Calculated properties

[r2SCAN] magnesium zinc nitride Mg2ZnN2 in C2/m, monoclinic: Raman shift Δν̃ of the most intense peak = 269 cm⁻¹, integrated intensity of the strongest Raman line as a percentage of the total = 40, scattering efficiency of the strongest Raman-active phonon = 650 ×10⁻⁹ per cm per sr, combined scattering efficiency of all Raman-active modes = 1600 ×10⁻⁹ per cm per sr, mean optical dielectric constant = 5.31
[r2SCAN] Mg4Sb2O9 in P-3c1: Raman shift Δν̃ of the most intense peak = 731 cm⁻¹, integrated intensity of the strongest Raman line as a percentage of the total = 54, scattering efficiency of the strongest Raman-active phonon = 240 ×10⁻⁹ per cm per sr, combined scattering efficiency of all Raman-active modes = 440 ×10⁻⁹ per cm per sr, mean optical dielectric constant = 3.38
[r2SCAN] magnesium scandium tin oxide MgSc2SnO6 in R3, rhombohedral: Raman shift Δν̃ of the most intense peak = 597 cm⁻¹, integrated intensity of the strongest Raman line as a percentage of the total = 17, scattering efficiency of the strongest Raman-active phonon = 62 ×10⁻⁹ per cm per sr, combined scattering efficiency of all Raman-active modes = 360 ×10⁻⁹ per cm per sr, mean optical dielectric constant = 3.99
[r2SCAN] tribarium silicate in I4/mcm, tetragonal: Raman shift Δν̃ of the most intense peak = 820 cm⁻¹, integrated intensity of the strongest Raman line as a percentage of the total = 30, scattering efficiency of the strongest Raman-active phonon = 28 ×10⁻⁹ per cm per sr, combined scattering efficiency of all Raman-active modes = 94 ×10⁻⁹ per cm per sr, mean optical dielectric constant = 3.56
[r2SCAN] zinc beryllium telluride ZnBe2Te3 in Cc, monoclinic: Raman shift Δν̃ of the most intense peak = 137 cm⁻¹, integrated intensity of the strongest Raman line as a percentage of the total = 23, scattering efficiency of the strongest Raman-active phonon = 320 ×10⁻⁹ per cm per sr, combined scattering efficiency of all Raman-active modes = 1400 ×10⁻⁹ per cm per sr, mean optical dielectric constant = 7.22
[r2SCAN] alpha-tellurium(IV) oxide: Raman shift Δν̃ of the most intense peak = 641 cm⁻¹, integrated intensity of the strongest Raman line as a percentage of the total = 29, scattering efficiency of the strongest Raman-active phonon = 1300 ×10⁻⁹ per cm per sr, combined scattering efficiency of all Raman-active modes = 4700 ×10⁻⁹ per cm per sr, mean optical dielectric constant = 5.01; vs measured: electronic permittivity 5.38 (alpha, tetragonal paratellurite, single crystal, along c, 300 K, FT-IR reflectance)
[r2SCAN] GaZn2SbO6 in R3, rhombohedral: Raman shift Δν̃ of the most intense peak = 717 cm⁻¹, integrated intensity of the strongest Raman line as a percentage of the total = 60, scattering efficiency of the strongest Raman-active phonon = 200 ×10⁻⁹ per cm per sr, combined scattering efficiency of all Raman-active modes = 330 ×10⁻⁹ per cm per sr, mean optical dielectric constant = 4.26
[r2SCAN+rVV10 and r2SCAN] Sr4SbAsO in I4mm: Raman shift Δν̃ of the most intense peak = 99 cm⁻¹, integrated intensity of the strongest Raman line as a percentage of the total = 53, scattering efficiency of the strongest Raman-active phonon = 280 ×10⁻⁹ per cm per sr, combined scattering efficiency of all Raman-active modes = 540 ×10⁻⁹ per cm per sr, mean optical dielectric constant = 6.89